DFT results

When NaAg2Br4 in Imma is calculated with DFT-HSE06, the calculated band gap is 0.00 eV.

When Cs2SeI6 in Fm-3m is calculated with DFT-HSE06, the calculated band gap is 1.37 eV.

When YNaK$_{2}$Cl$_{6}$ in R$\bar{3}$ (+3% biaxial strain in the (0001) plane) is calculated with LC-ωPBE, the calculated band gap is 11.86 eV.

We ran DFT (LDA) on HgPb$_{2}$O$_{2}$Cl$_{2}$ in C2/m and found that its calculated band gap is 2.23 eV.

When Pt$_{2}$AgS$_{4}$ in Fd$\bar{3}$m is calculated with DFT-r2SCAN, the calculated band gap is 0.00 eV.

We ran DFT-r2SCAN on AuNi$_{4}$Er in F$\bar{4}$3m (remark: 4f levels left out) and found that its calculated band gap is 0.00 eV.

When HfRh$_{2}$Sr$_{4}$O$_{9}$ in P321 is calculated with DFT-HSE06, the calculated band gap is 3.85 eV.

When Fe$_{2}$SeS$_{3}$ in Pm is calculated with DFT-HSE06, the calculated band gap is 1.90 eV.

We ran GW (G0W0@r2SCAN) on monoclinic ZrO$_{2}$ in P2$_{1}$/c (+1.5% shear strain between [010] and [100]) and found that its calculated band gap is 5.31 eV. When unstrained ZrO2 (P21/c) is measured, the band gap is 5.5 eV.

We ran DFT-HSE06 on In$_{10}$Pb$_{6}$S$_{21}$ in C2/m and found that its calculated band gap is 1.67 eV.

We ran WC on CaBa$_{2}$H$_{6}$ in P$\bar{3}$m1 and found that its calculated band gap is 1.90 eV.

We ran HSE06+D3(BJ) on C$_{4}$H$_{5}$NO$_{4}$Se in P$\bar{1}$ (+0.8% uniaxial strain along [010]) and found that its calculated band gap is 4.74 eV.

We ran r2SCAN+rVV10 on PtFeSb$_{6}$ in C2/m and found that its calculated band gap is 0.29 eV.

When InPdAu$_{2}$ in I4/mmm is calculated with DFT-HSE06, the calculated band gap is 0.00 eV.

When farringtonite Mg3(PO4)2 in P21/c is calculated with GW (G0W0@r2SCAN), the calculated band gap is 8.95 eV.

When the (11$\bar{2}$0) facet of Ga$_{5}$N$_{2}$P$_{2}$Sb in R3m (5.5 Å film) is calculated with DFT-r2SCAN, the calculated band gap is 0.29 eV.

We ran HSE03+SOC on ZnNaCs$_{2}$F$_{6}$ in Fm$\bar{3}$m (+1% biaxial strain in the (111) plane) and found that its calculated band gap is 0.00 eV.

We ran DFT-HSE06 on Rb2AuH in Cmcm and found that its calculated band gap is 0.57 eV.

When MoPt4 in I4/mmm is calculated with DFT-HSE06, the calculated band gap is 0.00 eV.

We ran HSE12s on In$_{2}$Ti$_{6}$N in P$\bar{3}$m1 (on the lattice of Ti6Al2N) and found that its calculated band gap is 0.00 eV.

We ran DFT-HSE06 on ScVO$_{8}$Se$_{2}$ in P2$_{1}$/c and found that its calculated band gap is 4.14 eV.

When the (0 1 0) facet of Cu$_{2}$AgCa$_{2}$ in C2/c (8.4 Å film) is calculated with DFT-HSE06, the calculated band gap is 0.00 eV.

When a 2D sheet of MoW$_{3}$S$_{8}$ in Pm (2 layers) is calculated with HSEsol, the calculated band gap is 1.79 eV. In the lab, Mo0.25W0.75S2 (alloy, P63/mmc) shows an optical gap of 1.9 eV (1 layer, reflectance contrast at room temperature).

When Ag$_{2}$RhSc$_{8}$ in C2/m is calculated with DFT-r2SCAN, the calculated band gap is 0.00 eV.